At the r2SCAN meta-GGA level, SrIn4 in I4/mmm, #139 shows a density of 6.22 g/cc.
According to r2SCAN meta-GGA, BaMgBiF in P4/nmm, #129 has a density of 6.030 g/cc, an average nearest-neighbor distance ⟨dNN⟩ of 2.814 Å, a lattice constant a of 4.660 Å, a unit-cell parameter c of 9.882 Å and an average of the 4 shortest interatomic distances from the Bi site of 2.942 Å. Experimentally, it has a = 4.636, c = 9.86 Å (LaOAgS-type (1111) tetragonal, 293 K, powder XRD).
According to r2SCAN meta-GGA, VAs2 in C2/m, #12 has a density of 6.94 g/cc, a formation energy with respect to competing phases of 8 meV atom⁻¹, a cohesion energy of 3.89 eV/atom and a DOS(EF) of 0.13 per eV per atom.
According to r2SCAN meta-GGA, MnIr4Ge6 in I-42m (remark: not the ground state) has a density of 11.03 g/cc, an average nearest-neighbor distance ⟨dNN⟩ of 2.451 Å, a lattice constant a of 6.475 Å, a unit-cell parameter c of 9.044 Å and an average of the 9 shortest interatomic distances from the Ir site of 2.628 Å.
At the r2SCAN meta-GGA level, LaAu2InGa in P4/nmm, #129 shows a density of 10.5 g/cc.
According to HSE06 hybrid DFT, SrBr2 in P63/mmc, #194 has a density of 4.487 g/cc, an average nearest-neighbor distance ⟨dNN⟩ of 3.241 Å, a lattice constant a of 5.307 Å, a unit-cell parameter c of 7.508 Å and an average distance from the Br site to its first coordination shell of 3.519 Å. As measured, SrBr2 (P4/n) has a density of 4.22 g/cm³ (288 to 298 K).
According to r2SCAN meta-GGA, X1-La2SiO5 has a density of 5.46 g/cc, a formation energy with respect to competing phases of -35 meV atom⁻¹ and a cohesion energy of 6.95 eV/atom.
At the r2SCAN meta-GGA level, YCuMg3S5 in Cmcm, #63 shows a density of 3.51 g/cc, a formation energy with respect to competing phases of 41 meV atom⁻¹ and a cohesion energy of 4.40 eV/atom.